zinc-blende CdTe in F-43m, +1% biaxial strain in the (111) plane by Stillinger-Weber (force field) -> volume 34 Å³ per atom; vs expt.: unstrained CdTe (F-43m): volume 34.01 Å³/atom (diffraction)
AlNa3Sc2Se6 in C2/m, No. 12 by DFT (r2SCAN) -> volume 22 Å³ per atom